First-principles data

Formula  Symmetry  Case  Functional  Remark  Calculated Eg [eV]  measured
Ba2MgSeO6  Fm-3m  -  HSE06  -  2.65  -
tetragonal SrCaGe (100) surface  P4/nmm, No. 129  thickness t = 17.1 Å  HISS  -  0.57  -
orthorhombic Ga2GeO5  Pnnm, No. 58  -  PBEsol  -  2.52  -
trigonal Ba5V4O15  P-3m1, No. 164  -  r2SCAN+D3(BJ)  -  1.70  -
tetragonal PdAu2Zn  P4/mmm, No. 123  -  HSE06  -  0.00  -
Mg2BN2Cl  Pbca  -  HSE06  -  5.06  -
rhombohedral DyHI2  R3m, No. 160  -  HSE06  4f levels left out  3.66  -
orthorhombic Hf3TiPt6Ni6  Fmm2, No. 42  -  BEEF-vdW  -  0.00  -
BeGeO3  R-3c  -  r2SCAN  -  3.99  -
hexagonal diamond Si  P63/mmc, No. 194  +2.25% [11-20]/[0001] shear strain  mBJ  -  1.09  unstrained Si (4-layer polytype, P63/mmc): band gap = 1.2 eV (optical transmission)
monoclinic InAl4As3Sb2 (100) surface  C2, No. 5  thickness t = 4.7 Å  HSEsol  -  0.41  -
monoclinic Ni3Ti3Te2O16  Cm, No. 8  -  HSE06  -  1.64  -